PET-MAD-S 1.6 (machine-learned potential) gives Ge3SnS2Se2 [Cmmm] a V/N of 22.5 Å³ per atom. MS0 predicts that monoclinic Cu2GeS3 [Cc] (remark: doubtful: it includes the strain energy of another functional's geometry) has a ΔE vs. Imm2 order of -1.716 meV/atom. r2SCAN meta-GGA predicts that the SrGa2(P2O7)2(001) surface [P-1] (outermost layer half a plane of SrGa, subsurface O) has an occupied surface-state energy relative to the VBM of 0.21 eV, a depth of empty surface states below the conduction band minimum of 0.88 eV and a half the trace of the surface stress tensor (tensile positive) of 0.8 N/m. r²SCAN+rVV10 predicts that alpha-As2Te3 [C2/m] has a V/N of 29.3 Å³ per atom. In the lab, it shows a volume of 28.25 Å³/atom (diffraction). DFT (PBEsol) gives LiHfIrPb [F-43m] a V/N of 17.0 Å³ per atom. r2SCAN meta-GGA predicts that LaNi2Au3 [Imm2] has a ρ_calc of 13.4 g/cm³. r²SCAN+U gives Na3CaFe2(PO4)3 [R-3c] a maximum magnetic moment on an individual atom of 3.47 Bohr magnetons. r²SCAN+rVV10 predicts that LiAgBeSiTe4 [I-4] has an E_form of -0.38 eV/atom. LDA (VWN) gives CaSr3S4 [P4/mmm] a computed E_gap of 2.25 eV. a hybrid's calculation of manganese's light (HSE06 ΔSCF on r²SCAN+U's structure, scaled to measurement) gives Ca2LaZn2Si2O8(AsO4) [I41/acd] a Mn²⁺ emission energy of 1.59 eV. r²SCAN+rVV10 predicts that strontium fluoride (110)/rubidium hexachlorotellurate (110), fit 2 has a work of separation (WoS) of 0.208 J/m2, a shortest film–substrate distance of 2.72 angstrom and a dipole-induced potential shift at the interface of -0.868 eV. r²SCAN+rVV10 gives LaAsTe(101)/barium sulfide (100) a work of separation (WoS) of 0.479 J/m2, a shortest film–substrate distance of 2.99 angstrom and a dipole-induced potential shift at the interface of 0.848 eV.